Computed values

Crystal; Space group; Case; measured; Method; Remark; Computed band-gap energy [eV]
Li3VO4; I-42m; -; Li3VO4 (Pmn21): optical gap = 3.87 eV (single crystal, UV-visible transmission edge); DD-RSH-CAM; -; 8.2
tetragonal Ge2C; I-4m2, #119; on the lattice of Si2C; -; DFT (r2SCAN); doubtful: the gap is so narrow that the bands may be crossed or inverted; 0.0
monoclinic MnV3C2; Pc, #7; -; -; DFT (r2SCAN); -; 0.0
HfSi3C4; P-4m2; on the lattice of TiSi3C4; -; N12-SX; -; 1.2
chalcopyrite CuGaTe2; I-42d; -; band gap = 1.24 eV (at about 300 K); hybrid DFT (HSE06); -; 1.3
Au6Ca2Sb; -; (10-10) slab, about 11 Å thick (on the ordered crystal's own axes), with Pt for the outermost Au; -; HSE12s; -; 0.0
HgWO4; I41/a; -; -; revPBE0; -; 4.2
Y2InGe; Amm2; on the lattice of La2InGe; -; DFT (r2SCAN); -; 0.0